Computed values

* CuRhGeS4 (Imma): r2SCAN meta-GGA mean phonon frequency (Cu) 129 cm-1, mean phonon frequency (Rh) 210 cm-1, mean phonon frequency (Ge) 180 cm-1, mean phonon frequency (S) 299 cm-1
* CaPb3Te4 (Pm-3m): r²SCAN+rVV10 bulk modulus 44 GPa
* Cl2 Nb1 S2 (C2/m), at 300 K: r²SCAN+rVV10 median speed (heat carriers along the worst direction) 1.5 km/s, median lifetime (heat carriers along the worst direction) 28 ps
* Bi1 In1 S2 Se1 (P21/m): r²SCAN shifted to the HSE06 gap + SOC refractive index at long wavelengths 3.27, electronic permittivity 10.7, refractive index at 589 nm 3.88, birefringence at long wavelengths 0.380, birefringence at 589 nm 0.642, onset of direct absorption at 1 per μm 1.50 eV
* amorphous GaScO3 on 4H-SiC: r²SCAN with hybrid band edges (remark: a learned potential made the glass) hole barrier 2.14 eV
* Be1 Hg1 Te2 (Pna21): r²SCAN+rVV10 mean phonon frequency (Hg) 63 cm-1, mean phonon frequency (Be) 419 cm-1, mean phonon frequency (Te) 115 cm-1
* C14H17FN2O2S (P21): r²SCAN+rVV10 hole mass (along b) 6.3 m_e, hole mass (along a) 10 m_e
* Cu1 F1 O3 Sb1 (P-1): HSE06 hybrid DFT theoretical band gap 2.74 eV
* C2 N2 Se2 Sn1 (P-1), on the lattice of SnC2N2S2: DFT-LDA theoretical band gap 1.99 eV
* Cl6 Li1 Mn1 Sc1 (P-31c): r²SCAN+U mean spins with what they induce (Mn) 5 μB
* Ga1 O6 Sc1 Zn3 (R3m): r2SCAN meta-GGA hole mass (in the ab plane) 1.5 m_e
* Sr2EuSbO6 (P21/c): r2SCAN meta-GGA largest atomic moment 5.91 μB, magnetisation 0.48 T, lead of parallel spins over the best other order 2 meV per magnetic atom
* Pt1 Te1 (R-3m): rVV10 volume 24.4 Å³/atom [experiment: volume = 22.65 Å³/atom (diffraction)]
* amorphous Sb18As8Te47Se27: r²SCAN+rVV10 (remark: a learned potential made the glass) harmonic heat capacity (100 K) 0.185 J/(g K), harmonic heat capacity (150 K) 0.206 J/(g K), harmonic heat capacity (200 K) 0.215 J/(g K), harmonic heat capacity (250 K) 0.220 J/(g K), harmonic heat capacity (300 K) 0.222 J/(g K), harmonic heat capacity (400 K) 0.225 J/(g K)
* C10H14CdN8O2 (P-1): r²SCAN+rVV10 shifted to the HSE06 gap refractive index at 589 nm (at 29° from c) 1.57, refractive index at 589 nm (at 49° from a) 1.64, refractive index at 589 nm (at 16° from b) 1.89
* C4H10F4GeS2 (P21/c), at 4.5 GPa: r²SCAN+rVV10 electron effective mass 1.69 m_e
* Li3 Pa2 S6 U1 (C2/m): HSE06 hybrid DFT theoretical band gap 0.00 eV
* Ba1 Ca2 Mg1 O8 Si2 (P-3), silicon-site vacancy (V_Si): r²SCAN with HSE06 band edges emission width at 300 K (hole capture at charge -4) 0.62 eV
* Rb2CaCd2O4 (C2/m), at 300 K: r2SCAN meta-GGA median free path (heat carriers) 21 nm, median speed (heat carriers) 2.2 km/s, median lifetime (heat carriers) 9.7 ps
* Cr1 Pd1 Rh2 (P4/mmm): r2SCAN meta-GGA absorption of a small sphere in water (400 to 700 nm) 9.8 μm²/μm³, absorption of a small sphere in water (700 to 1350 nm) 2.3 μm²/μm³
* Ge1 Hg1 Se1 (P3m1): r²SCAN+rVV10 and r²SCAN (remark: signs depend on the cell's orientation) piezoelectric stress coefficient (e15) 0.09 C/m², piezoelectric stress coefficient (e22) -0.29 C/m², piezoelectric stress coefficient (e31) -0.26 C/m², piezoelectric stress coefficient (e33) 0.50 C/m²
* SrAu6Al3 (P1): r2SCAN meta-GGA mean Bader charge (Sr) 1.47 e, mean Bader charge (Au) -1.18 e, mean Bader charge (Al) 1.87 e
* Ce2AsTe3 (P-4m2): r²SCAN+rVV10 largest spin moment within a sphere 0.95 μB, best other order less best altermagnet -95 meV per magnetic atom
* As1 Ga4 P2 Sb1 (P3m1): r2SCAN meta-GGA lattice constant a 3.999 Å, lattice constant c 13.23 Å, density 4.872 g/cm³, mean distance to the nearest neighbour 2.415 Å
* Ac1 Na1 Se1 Te1 (R3m): PET-OMat-S (machine-learned potential) lowest optical phonon at the zone centre (negative if imaginary) 77.73 cm⁻¹
* Hg1 La1 Rh1 (Cmcm): r2SCAN meta-GGA resistivity times mean free path along worst axis 23.1 ×10⁻¹⁶ Ω m²
* As1 Ga1 La1 Rh2 (P4/nmm): r2SCAN meta-GGA field gradient Vzz (La) 3.07 ×10²¹ V/m², field gradient's asymmetry (La) 0.00, quadrupole coupling size (La) 15.3 MHz, highest NQR line (La) 3.27 MHz, field gradient Vzz (Ga) -2.16 ×10²¹ V/m², field gradient's asymmetry (Ga) 0.00
* Ag3 Al2 Cu3 Ni2 (Pm): r2SCAN meta-GGA density of states within about 0.2 eV of the Fermi level 0.484 states/eV per atom, spin polarisation near the Fermi level -28.49 %, largest spin moment on one atom 0.531 μB
* Ag2 S4 Sr1 Ti1 (I222): r2SCAN meta-GGA (remark: signs depend on the cell's orientation) piezoelectric strain coefficient (d14) 18.3 pC/N, piezoelectric strain coefficient (d25) 19.4 pC/N, piezoelectric strain coefficient (d36) 7.2 pC/N
* Br13 Cu4 Rb3 Tm2 (Pn-3): r²SCAN+rVV10 shifted to the HSE06 gap onset of direct absorption at 10 per μm 4.07 eV, direct absorption at 589 nm 0.00 per μm, efficiency of an ideal solar cell 0.5 μm thick by direct absorption 0.3 %
* Cu1 Hf8 Rh2 Ru1 (I4/mmm): SOGGA11 formation energy -0.47 eV/atom
* melt-quenched amorphous silicon magnesium strontium boron oxynitride (Si0.54Mg0.29Sr0.12B0.05O1.043N0.348): r²SCAN with HSE06's shift (remark: a learned potential made the glass) theoretical Tauc gap 5.340 eV, refractive index at 633 nm 1.699